First-principles data

With DFT (r2SCAN), we obtain for NaRhUS3 in Cmcm a volume per atom of 20.9 Å³/atom. With r²SCAN+rVV10, we obtain for Ta2Ti2C3 in R3m a volume per atom of 11.9 Å³/atom. Calculations on BaSn2Te3 in Pmc21, orthorhombic with r²SCAN+rVV10 yield a volume per atom of 35.3 Å³/atom. Calculations on Lu2MgGe2 in P4/mbm, tetragonal with DFT (r2SCAN) yield a volume per atom of 20.9 Å³/atom. Calculations on Co3CuAl6 in P3m1 with DFT (PBEsol) yield a volume per atom of 13.7 Å³/atom. Calculations on In2SnS5 in P1, triclinic with DFT (r2SCAN) yield a volume per atom of 29.9 Å³/atom. With r²SCAN+rVV10, we obtain for PaOI2 in R3m, rhombohedral a volume per atom of 27.1 Å³/atom. With DFT (r2SCAN), we obtain for Nb5VSb2 in P-4m2, tetragonal a volume per atom of 17.9 Å³/atom. Calculations on Pd8ZnSi2 in C2/m, monoclinic with DFT (r2SCAN) yield a volume per atom of 14.6 Å³/atom. With DFT (r2SCAN), we obtain for Sc2AuZn in Fm-3m, cubic a volume per atom of 18.9 Å³/atom. When Ba3Zr2S7 (P42/mnm) is measured, the volume is 26.32 Å³/atom (153 K, diffraction). Calculations on Ruddlesden-Popper Ba3Zr2S7 in P42/mnm, tetragonal with HSEsol yield a volume per atom of 26.0 Å³/atom. Calculations on Y2FeRu3 in R-3m, rhombohedral with DFT (r2SCAN) yield a volume per atom of 17.4 Å³/atom.